compound  space group  system  experimental value  functional  volume [Å³ per atom]
cubic boron monoarsenide  -  +1.2% biaxial strain in the (111) plane  unstrained BAs (F-43m): volume 13.63 Å³/atom (diffraction)  DFT (r2SCAN)  14
LaSiP$_3$  No. 14  -  -  DFT (r2SCAN)  22
CuAgF$_6$  No. 148  -  -  HSE06+D3  12
sphalerite (zinc monosulfide)  -  -  volume 20.51 Å³/atom (diffraction)  DFT (PBEsol)  19
rocksalt titanium(III) nitride  No. 225  -  volume 9.51 Å³/atom (diffraction)  DFT (PBE)  10
Li2NiN  P6/mmm  -  -  r2SCAN+rVV10  11
CdTlNaF$_6$  No. 44  -  -  DFT (r2SCAN)  13
wurtzite zinc monoselenide  No. 186  -  volume 22.39 Å³/atom (diffraction)  optB88-vdW  24